r2SCAN gives LaPdPtSi (P4/nmm) a lanthanum 5d occupation number per atom of 2.1, a La 5d-band center vs. E<sub>F</sub> (occupied states) of -3.04 eV, a lanthanum 4f occupation number per atom of 0.2, a La 4f-band center vs. E<sub>F</sub> (occupied states) of -2.45 eV, a palladium 4d occupation number per atom of 9.2 and a Pd 4d-band center vs. E<sub>F</sub> (occupied states) of -4.09 eV.
r2SCAN gives HfNaO<sub>5</sub>P (C2/c) a m<sub>e</sub>* of 1.30 m_e.
r²SCAN shifted to the HSE06 gap gives HfMn<sub>2</sub>S<sub>4</sub> (P4<sub>1</sub>22) a n<sub>⊥c</sub> (λ = 589 nm) of 2.95 and an index of refraction along c at a wavelength of 589 nm of 2.93.
r2SCAN gives γ-zirconium phosphate (Zr(H<sub>2</sub>PO<sub>4</sub>)(PO<sub>4</sub>)·2H<sub>2</sub>O) (remark: signs depend on the cell's orientation) a d22 coefficient for second-harmonic generation of 0.43 pm/V, a d16 coefficient for second-harmonic generation of -0.17 pm/V, a d14 coefficient for second-harmonic generation of 0.04 pm/V and a d23 coefficient for second-harmonic generation of -0.01 pm/V.
AM05 predicts that HfZr3CN3 (P4mm) has an electronic DOS in a window of about ±0.4 eV centered on the Fermi energy of 0.296 states/eV per atom.
HSE12s gives SrCuAlSi2 (I-4m2) an electronic DOS in a window of about ±0.2 eV centered on the Fermi energy of 0.153 states/eV per atom.
r2SCAN predicts that MgNi<sub>11</sub> (C2/m) has a 46 component of the elastic stiffness tensor in Voigt notation of -37.6 GPa.
r²SCAN+U gives BaNiNpO<sub>6</sub> (C2) (calculated at 300 K) a phononic part of the thermal conductivity for heat flow along the crystallographic a axis of 3.1 W m⁻¹ K⁻¹, a lattice contribution to the b-axis thermal conductivity of 3.1 W m⁻¹ K⁻¹ and a κ<sub>lat</sub> (c axis) of 2.5 W m⁻¹ K⁻¹.
RPA@r²SCAN predicts that MoO<sub>2</sub>V (R-3m) (remark: doubtful: it includes the strain energy of another functional's geometry) has a heat of formation of -1.59 eV/atom.
HSE06 gives AsNa<sub>2</sub>NbO<sub>6</sub> (C2/c) a calculated E<sub>g</sub> (direct) of 5.00 eV and a calculated energy gap including spin-orbit interaction of 5.00 eV.
r²SCAN shifted to the HSE06 gap + spin-orbit coupling gives AcBiHLi (P3m1) a n<sub>⊥c</sub> (λ = 589 nm) of 4.76 and an index of refraction along c at a wavelength of 589 nm of 5.12.
r2SCAN gives O<sub>12</sub>ReU<sub>3</sub> (Im-3m) (+2.25% biaxial strain parallel to (110), zero out-of-plane strain) a magnetic moment per atom of 0.06 μB per atom.
r2SCAN predicts that Be<sub>2</sub>SSe (I-42d) has a B/G of 1.39, a v<sub>l</sub> of 7.12 km s⁻¹, a shear sound velocity of 4.31 km s⁻¹, an average speed of sound of 4.76 km s⁻¹, a Debye characteristic temperature of 566 K and a κ<sub>min</sub> of 1.4 W m⁻¹ K⁻¹.
r²SCAN+rVV10 gives FrGdSe<sub>4</sub> (P4/nbm) an energy above the hull (EAH) of 0.0 meV per atom, a mass density of 6.39 g/cm³ and a ΔH<sub>f</sub> (incl. SOC) of -1.347 eV/atom.
r2SCAN gives B<sub>5</sub>BaKO<sub>9</sub> (P2<sub>1</sub>/c) (calculated at 300 K) a median speed of heat-carrying phonons along the highest-κ direction of 1.9 km s⁻¹ and a median τ of heat-carrying phonons along the κ<sub>max</sub> direction of 4.4 ps.
SevenNet-l3i5+D3(BJ) (machine-learned potential) predicts that a Sn atom occupying a P lattice site (site 1 of 2) in CaP (P-62m) (1-in-18 replacement) has a substitution energy E<sub>sub</sub> of 1.59 eV.
r2SCAN gives AsDyPt (P6<sub>3</sub>/mmc) a single-axis rms displacement u<sub>rms</sub> (Dy, 0 K) of 0.036 angstrom, a single-axis rms displacement u<sub>rms</sub> (Pt, 0 K) of 0.035 angstrom and a single-axis rms displacement u<sub>rms</sub> (As, 0 K) of 0.040 angstrom.
Meep, on r²SCAN predicts that half-Heusler AsCoZr (gap: own, wavelength: 365, period: 100, width: 30, height: 150) has an extinction ratio of the wire grid at 365 nm of 48.6 dB and a WGP transmittance at 365 nm of 58 %.
HSE06 gives B on Si's site next to P on Si's site in HfSiO4 (I41/amd) (remark: some electrons of B_Si–P_Si(-4) may be the host's own; B_Si–P_Si(-4) may not be converged) a net spin magnetic moment m<sub>s</sub> at defect charge -4 of 0 μ_B.
PET-OMat-S (machine-learned potential) predicts that Sr3Al2In4 (C2/m) has a Hill-averaged shear modulus G<sub>H</sub> of 23.32 GPa, an isotropic Young's modulus in the Voigt–Reuss–Hill (VRH) scheme of 57.40 GPa, a Poisson's ratio (Hill) of 0.231, a longitudinal wave speed c<sub>L</sub> in a polycrystal of 3.715 km s⁻¹, a transverse elastic wave velocity in the polycrystal of 2.198 km s⁻¹ and a Debye temperature Θ<sub>D</sub> from the average sound velocity of 234.2 K.
r2SCAN predicts that BaGe<sub>2</sub>P<sub>2</sub> (P4<sub>2</sub>mc) (remark: signs depend on the cell's orientation) has a piezoelectric constant d15 of -1.8 pC/N, a piezoelectric constant d31 of 0.0 pC/N and a piezoelectric constant d33 of 0.3 pC/N.
HSE12 gives Hg<sub>2</sub>Te<sub>3</sub>Zn (I2<sub>1</sub>2<sub>1</sub>2<sub>1</sub>) a calculated E<sub>g</sub> of 0.00 eV.
r²SCAN-L predicts that A15 Zr3Au (Pm-3n) has a heat of formation of -0.31 eV/atom.
r²SCAN+U gives Ni7(TeO3)6Cl2 (R-3) a ⟨q<sub>Bader</sub>⟩(Ni) of 1.35 e, a ⟨q<sub>Bader</sub>⟩(Te) of 2.32 e, a ⟨q<sub>Bader</sub>⟩(Cl) of -0.67 e and a ⟨q<sub>Bader</sub>⟩(O) of -1.22 e.
MACE-MPA-0 (machine-learned potential) gives Cr<sub>6</sub>V<sub>7</sub> (R-3m) a V/N of 12.8 Å^3/atom.
MS-B86bl predicts that SrCaY4Ag4Au2 (Imm2, no. 44) has an electronic DOS in a window of about ±0.4 eV centered on the Fermi energy of 0.657 states/eV per atom and a ΔE<sub>mix</sub> vs. I4mm CaY<sub>2</sub>Ag<sub>2</sub>Au and I4mm SrY<sub>2</sub>Ag<sub>2</sub>Au of 3.551 meV per atom.
r2SCAN gives GeMnO<sub>3</sub> ilmenite a maximum magnetic moment on an individual atom of 4.11 μ_B, a μ_0M_s of 0.00 T and an energy of the lowest non-ferromagnetic order relative to the ferromagnetic state of -57 meV per magnetic atom. In the lab, it shows an ordered moment of 4.6 μB (for Mn, 4.2 K, time-of-flight neutron powder diffraction).
r2SCAN predicts that an interfacial Sn impurity occupying the Al, Ga or In site in the In<sub>0.5</sub>Al<sub>0.5</sub>As-on-In<sub>0.5</sub>Ga<sub>0.5</sub>As(001) heterostructure (2D concentration of 0.72×10¹⁴ atoms per cm²) has an interfacial segregation energy relative to bulk In<sub>0.5</sub>Ga<sub>0.5</sub>As of 0.06 eV and an interfacial segregation energy relative to bulk In<sub>0.5</sub>Al<sub>0.5</sub>As of -0.16 eV.
r2SCAN predicts that Ca<sub>4</sub>GeN<sub>8</sub>Sn<sub>3</sub> (R-3m) has a V/N of 12.6 Å^3/atom.
r²SCAN + spin-orbit coupling predicts that Na<sub>2</sub>P<sub>2</sub>Rb<sub>2</sub>Se<sub>6</sub> (C2/m) has a valence-band spin-splitting energy of 0.00 meV, a valence-band spin-splitting coefficient α of 0.00 eV Å, a conduction-band spin splitting of 0.00 meV and a coefficient α of the linear-in-k spin splitting in the conduction band of 0.00 eV Å.
PET-OMat-S (machine-learned potential) predicts that L10 MnPd (remark: not the ground state) has a V/N of 15.2 Å^3/atom. In the lab, MnPd (P4/mmm) shows a volume of 14.84 Å³/atom (diffraction).
HSE06 gives α-SSn ((001) in-plane biaxial strain of -1.6%) a calculated direct band gap of 1.714 eV. As measured, unstrained SSn (orthorhombic puckered-layer (Pmcn), Pnma) has a smallest direct gap of 1.28 eV (300 K, polarized reflection/transmission).